In experiments on ZnS (F-43m), the highest zone-centre phonon is 277.5 cm⁻¹ (16 K, Raman scattering). Within PBEsol, wurtzite ZnS (remark: without LO-TO splitting) is found to have an ω<sub>max</sub>(Γ) of 338 cm^-1.
A15 V<sub>3</sub>Ir was studied in r²SCAN, where its softest optical mode frequency at q = 0 (negative if unstable) equals 138.8 cm^-1.
Within PBEsol, ordered Al<sub>0.5</sub>Ga<sub>0.5</sub>N (space group P-4m2, no. 115) is found to have a mean atomic volume of 10.9 Å³/atom.
Within r²SCAN+rVV10, Na<sub>2</sub>Te<sub>2</sub>O<sub>7</sub> (space group Imma, no. 74) is found to have a mean atomic volume of 12.3 Å³/atom.
Within PBE, Cd2SSe (space group P-4m2) is found to have a G<sub>VRH</sub> of 16.01 GPa, a Young's modulus (Voigt–Reuss–Hill average) of 43.33 GPa, an elastic constant C<sub>11</sub> of 76.00 GPa, an elastic constant C<sub>12</sub> of 28.82 GPa and an elastic constant C<sub>13</sub> of 43.19 GPa.
When BeSe (zinc blende (B3), F-43m) at ambient pressure is measured, the bulk modulus is 92.2 GPa (powder, 300 K). B3 BeSe (8 GPa) was studied in LDA, where its bulk modulus equals 114 GPa.
YSc2I4Br2 (space group P-3m1) was studied in r²SCAN+rVV10, where its ΔE<sub>f</sub> equals -1.46 eV atom⁻¹.
An atomically thin sheet of Ga<sub>6</sub>Te<sub>3</sub>Se<sub>2</sub>S was studied in PBE+D3(BJ) (remark: doubtful), where its E<sub>vac</sub> − E<sub>VBM</sub> equals 5.35 eV.
Within HSE06@PBE, ordered Ge<sub>1.5</sub>Si<sub>1.5</sub>N<sub>4</sub> (space group Pm, no. 6) ((100)-plane biaxial strain: +1.5%) is found to have a calculated energy band gap of 4.31 eV.
Within r²SCAN, β-Nb2C (space group P-31m) is found to have a net spin moment of 0.00 μB per atom.
Experiment gives unstrained CaCN2 (R-3m) a volume of 14.54 Å³/atom (diffraction). Within PBEsol, CaCN<sub>2</sub> (space group R-3m, no. 166) ((0001)-plane biaxial strain: +1.6%) is found to have a mean atomic volume of 14.6 Å³/atom.
Zn4S3Te (space group Cm) (at 4 GPa) was studied in HSE06@PBE, where its calculated energy band gap equals 1.87 eV.
Within PBEsol, YAuO<sub>2</sub> (space group P6<sub>3</sub>/mmc, no. 194) (lattice parameters set to YAgO<sub>2</sub> values) is found to have a G<sub>VRH</sub> of 32.92 GPa, a Young's modulus (Voigt–Reuss–Hill average) of 90.73 GPa, an elastic constant C<sub>11</sub> of 176.1 GPa, an elastic constant C<sub>12</sub> of 68.79 GPa and an elastic constant C<sub>13</sub> of 94.76 GPa.
KInZrBr<sub>6</sub> (space group R3, no. 146) was studied in r²SCAN+rVV10 with independent particles and HSE06's gap, where its IPA optical dielectric constant equals 4.34, its reciprocal dispersive power equals 10.7, its difference in optical absorption threshold between polarizations equals 0.00 eV, its theoretical maximum solar cell efficiency for a film 500 nm thick equals 2.2 % and its α(589 nm) equals 0.00 per μm.
Within r²SCAN+rVV10, HfSnS<sub>3</sub> (space group Pnma, no. 62) is found to have a mean effective mass m* of the heavier charge carrier of 0.75 m_0.
NaAcTi<sub>2</sub>O<sub>6</sub> (space group Fm-3m, no. 225) was studied in r²SCAN, where its net spin moment equals 0.00 μB per atom.
Within r²SCAN, K<sub>2</sub>SrSnI<sub>6</sub> (space group R3, no. 146) is found to have a density of 3.64 g/cm^3, an energy relative to competing phases of 15 meV atom⁻¹ and a cohesive energy (E<sub>coh</sub>) of 2.85 eV atom⁻¹.
Within PBEsol with the coupling to phonons, NbCd3 (space group Pm-3m) is found to have a Sommerfeld constant γ of 4.35 mJ/(mol K²).
Within r²SCAN+U, Li3V5O8 (space group R-3m) (remark: the magnetic order is undecided) is found to have a net spin moment of 0.12 μB per atom.
L12 ZrIr<sub>3</sub> (space group Pm-3m, no. 221) ((001)-plane biaxial strain: +1.5%) was studied in PBEsol, where its 300 K lattice-scattering resistivity in the basal plane equals 10.50 μΩ·cm, its c-axis resistivity due to electron-phonon scattering at room temperature equals 9.831 μΩ·cm, its electron-phonon mass enhancement parameter λ equals 0.361 and its average distance an electron travels between collisions at room temperature equals 9.885 nm.
Within r²SCAN, with polar phonons by Feynman's polaron, BiGeSbO<sub>6</sub> (space group P312, no. 149) is found to have a phonon-renormalised electron mass (Fröhlich polaron) of 0.620 m_0 and a m<sub>pol</sub>* (large hole polaron) of 0.999 m_0.
MnAgAs (space group P4/nmm, no. 129) was studied in r²SCAN+rVV10, where its largest principal effective mass of holes equals 1.29 m_0, its energy separation between the highest and second-highest valence bands at the VBM k-point equals 0.00 eV, its smallest splitting between the lowest and next conduction bands near the conduction band minimum equals 1.13 eV and its minimum energy spacing between the highest and second-highest valence bands near the band edge equals 0.00 eV.
Na<sub>2</sub>(NO<sub>3</sub>)(OH) (space group Cm, no. 8) was studied in r²SCAN+rVV10, where its net spin moment equals 0.00 μB per atom.
Within r²SCAN, the (001) facet of wolframite NiWO<sub>4</sub> (9.8-Å-thick slab) (remark: not the ground state) is found to have an E<sub>vac</sub> − E<sub>VBM</sub> of 6.85 eV.
CsCu<sub>3</sub>Se<sub>2</sub> (space group P-3m1, no. 164) (element: Cu) was studied in PBEsol, harmonic, where its wavenumber of the softest Γ-point optical mode from DFT-PBEsol (negative when imaginary) equals 57 cm^-1, its highest Γ-point phonon frequency without LO-TO splitting (PBEsol) equals 341 cm^-1, its lowest phonon frequency at cell-doubling q-points (PBEsol, negative if imaginary) equals 20 cm^-1, its PBEsol frequency of the most unstable phonon mode (negative, or 0 if no mode is unstable) equals 0 cm^-1, its highest phonon frequency calculated with PBEsol equals 345 cm^-1 and its average phonon wavenumber in GGA-PBEsol equals 126 cm^-1.
Within r²SCAN+rVV10, KGeBr3 (space group R3c) is found to have a ⟨ħω_LO⟩ of 21 meV and an ε<sub>static</sub> (polaron model input) of 11.3.
LiAgSe (space group Fddd) was studied in r²SCAN, where its net spin moment equals 0.00 μB per atom.
When GaSb (F-43m) is measured, the bulk modulus is 57.4 GPa (single crystal, 302 K, from single-crystal elastic constants). GaSb was studied in PET-OMAD-S (machine-learned potential), where its bulk modulus equals 48 GPa.
Within PBE, EuAu<sub>2</sub> (space group Imma, no. 74) is found to have a calculated energy band gap of 0.00 eV.
KSnP (space group P6<sub>3</sub>mc, no. 186) was studied in PBE, where its density equals 3.45 g/cm^3 and its cohesive energy (E<sub>coh</sub>) equals 2.88 eV atom⁻¹.
RhCu2Al2 (space group R3m) was studied in r²SCAN, where its unit-cell edge length a equals 2.749 Å and its c-axis lattice parameter equals 30.61 Å.
HfWTiC<sub>3</sub> (space group P3m1, no. 156) was studied in PBE, where its average DOS within approximately ±0.2 eV of the Fermi level equals 0.259 states/eV per atom.